Crystal; Symmetry; Method; min. optical phonon freq. at Γ (imag. as negative) [cm-1]; Linear CTE α_avg (300 K) [×10⁻⁶ K⁻¹]; Average Grüneisen parameter at 300 K; Isobaric heat capacity at 300 K [J/(mol K)]; Standard entropy at 298.15 K [J/(mol K)]; lab value
niobium arsenide (NbAs); I41md; GGA-PBEsol; 150.2; 6.192; 1.482; 45.94; 53.62; heat capacity = 46.08 J/(mol K) (Weyl semimetal phase, single crystal, 300 K, thermal relaxation calorimetry)